[PBEsol] LaCuS2 [R-3m]: volume = 28.7 Å³/atom; vs experiment: LaCuS2 (P21/c): volume 20.86 Å³/atom (diffraction)
[r2SCAN+rVV10] C11H10Br2O3 [P21]: volume = 10.2 Å³/atom
[r2SCAN+D4] GeSb4Se4 [P3m1]: volume = 27.9 Å³/atom
[r2SCAN+D4] Zn3Al [C2/m], +2% biaxial strain in the (010) plane (remark: doubtful: the k-mesh, or the interpolation on it, may be too coarse): volume = 14.9 Å³/atom
[r²SCAN] Ba2Pt3CuSn4 [P-4m2]: volume = 24.1 Å³/atom
[r²SCAN] Pu2Ni4GaSi3 [P-4m2]: volume = 15.2 Å³/atom
[r²SCAN] TaNb4C4 [I4/m]: volume = 12.3 Å³/atom
[r²SCAN] Cu5AuGe [Cmmm]: volume = 14.0 Å³/atom
[MS1] SrPbH2O2ClBr [P3m1], uniaxial [11-20] strain of +1.6%: volume = 20.0 Å³/atom
[r2SCAN-L] Pt3Zn [I4/mmm]: volume = 15.3 Å³/atom; vs experiment: Pt3Zn (Pm-3m): volume 14.75 Å³/atom (diffraction)
[r²SCAN] Zn2GaO2N [Cmc21]: volume = 11.7 Å³/atom
[r2SCAN+rVV10] Cu3VS3 [Imm2]: volume = 16.6 Å³/atom
[r²SCAN] In4GaP2Sb3 [R3m]: volume = 30.0 Å³/atom
[HSE06+D3] Tl2BaSe2 [R-3m]: volume = 32.1 Å³/atom
[r2SCAN+rVV10] Sc4GeTe3 [Cmmm]: volume = 24.2 Å³/atom
[r²SCAN] ZnTiN2 [P3m1]: volume = 10.6 Å³/atom
[AM05] stannite-type Cu2CdSnS4, uniaxial [110] strain of +0.5%: volume = 21.0 Å³/atom
[r²SCAN] Y2MnGa6 [Fm-3m]: volume = 18.4 Å³/atom
[r²SCAN] Zr4PdAu [P4/mmm]: volume = 20.6 Å³/atom
[r2SCAN+rVV10] BaSrZnWO6 [F-43m]: volume = 12.8 Å³/atom
[HSE06+D3] InSe [R3m]: volume = 28.1 Å³/atom
[PET-OMat-S (machine-learned potential)] SnSiGe2 [P-4m2], -2.25% biaxial strain in the (001) plane: volume = 25.0 Å³/atom
[r2SCAN+U] Li4MnOF5 [C2/m]: volume = 9.5 Å³/atom
[vdW-DF-cx] Li2WO3(TeO3) [P21/c]: volume = 12.1 Å³/atom; vs experiment: volume 12.21 Å³/atom (293 K, diffraction)